Simulation summary

beta-nickel pyrophosphate by GGA-PBEsol -> total magnetic moment per atom 0.4 μB per atom
VF4 (space group I4/mmm) by r2SCAN+U+rVV10 -> average volume of vanadium atoms by Bader partitioning 6.6 Å3, average volume of fluorine atoms by Bader partitioning 13.0 Å3
cadmium zinc selenide (CdZn2Se3) (space group Cc), Au_Cd center by the study of a defect (r2SCAN+rVV10, against HSE06's band edges, with one trapped carrier's self-interaction removed) -> mid-gap defect formation energy in the most favourable chemical-potential limit 0.90 eV, E_form (lowest-energy defect site, midgap EF, growth conditions favouring the defect) 0.90 eV
yttrium scandium nitride (Y2ScN3) (space group P-3m1), Y_i center by r2SCAN with HSE06 band edges (remark: further charges may be stable) -> (3+/2+) thermodynamic transition level above the valence band edge 0.98 eV, (3+/2+) thermodynamic transition level below the conduction band edge 0.01 eV, (2+/+) thermodynamic transition level above the valence band edge 0.99 eV, (2+/+) thermodynamic transition level below the conduction band edge 0.00 eV, (+/0) thermodynamic transition level above the valence band edge 0.99 eV, (+/0) thermodynamic transition level below the conduction band edge 0.00 eV
KZnF3(100) (Pm-3m) covered by Fe(100) (Im-3m) by r2SCAN+rVV10 -> minimum distance across the interface d_min 2.12 Å, dipole potential step across the interface -0.166 eV
Ti3AuAl2 (space group P4/mmm) by r2SCAN meta-GGA -> unscreened free-electron (Drude) plasma energy 3.92 eV, smallest principal value of unscreened ħω_p 2.44 eV, ħω of the lowest plasmon 14.56 eV, solar-weighted absorptance of an optically thick sample 42 %, daylight transmittance of a 10 nm film 25 %, hyperbolic window width 0.00 eV
MgTeO4 (space group P2/c), O vacancy, site 4g at 0.24 0.12 0.59 by r2SCAN with HSE06 band edges (remark: further charges may be stable) -> zero-phonon energy for electron capture at a centre of charge +1 2.21 eV, E_rel (e⁻ capture at q = +1) 1.15 eV, average phonon energy for electron capture in charge state +1 60 meV, lower bound on the Huang–Rhys factor S for electron capture in charge state +1 19.3, classical electron capture barrier for charge state +1 0.25 eV, peak photon energy emitted if electron capture by the +1 charge state is radiative 1.06 eV
palladium chromium telluride (Pd2CrTe6) (space group C2/m) by r2SCAN + SOC -> orbital magnetic moment of chromium with spins along the b axis -0.006 μ_B
W2S3Se (space group R3m), R3m order with 5% unlike pairs by PET-OMAD-S+D3(BJ) (machine-learned potential) -> ΔEf -0.9 eV atom⁻¹
AgAlSiTe4 (space group I-4) by r2SCAN+rVV10 -> volume 30 Å^3/atom
RbS2Sb (space group P-1), Sb_S center, site 2i at 0.29 0.38 0.62 by HSE06 hybrid DFT (remark: further charges may be stable) -> (3+/+) thermodynamic transition level above the valence band edge 1.01 eV, (3+/+) thermodynamic transition level below the conduction band edge 1.68 eV, (+/0) thermodynamic transition level above the valence band edge 1.20 eV, (+/0) thermodynamic transition level below the conduction band edge 1.49 eV, (0/−) thermodynamic transition level above the valence band edge 1.36 eV, (0/−) thermodynamic transition level below the conduction band edge 1.33 eV
ordered GeSe0.5S0.5 (space group P2_1/m), valence-band holes by HSE06 + SOC -> maximum power factor per unit relaxation time (PF/τ) at 300 K 12 ×10¹⁰ W/(m K² s), maximum power factor per unit relaxation time (PF/τ) at 600 K 32 ×10¹⁰ W/(m K² s), maximum power factor per unit relaxation time (PF/τ) at 900 K 50 ×10¹⁰ W/(m K² s)
intermetallic Sc2Ag3Ga2 (space group Cmmm) by r2SCAN meta-GGA -> absorption cross section per unit volume of a small sphere in water from 400 to 700 nm 17 μm²/μm³, absorption cross section per unit volume of a small sphere in water from 700 to 1350 nm 5.8 μm²/μm³
chalcopyrite zinc tin phosphide (space group I-42d) by Boltzmann equation in r2SCAN -> fraction of the phonon thermal conductivity carried by interband tunneling at 300 K (r2SCAN BTE) 0.45 %, ratio of largest to smallest principal lattice thermal conductivity at 300 K from the phonon Boltzmann equation at the r²SCAN level 1.02, lowest principal lattice thermal conductivity at 300 K from the phonon Boltzmann equation with r2SCAN force constants 37.97 W/(m·K), r2SCAN BTE mode-averaged phonon linewidth normalized by frequency at 300 K 0.36 %, BTE-calculated mean phonon thermal conductivity κph at 300 K using the r²SCAN functional 38.28 W/(m·K); vs measured: thermal conductivity = 4.2 W/(m K) (polycrystal, 300 K, flash thermal diffusivity)
intermetallic RhCu4 (space group C2/m) by GGA-PBEsol -> computed band gap 0.0 eV
barium lanthanum palladium phosphide (BaLaPd2P2) (space group P-3m1) by GGA-PBEsol -> lowest optical phonon frequency at Γ (imaginary shown as negative) 69.00 cm^-1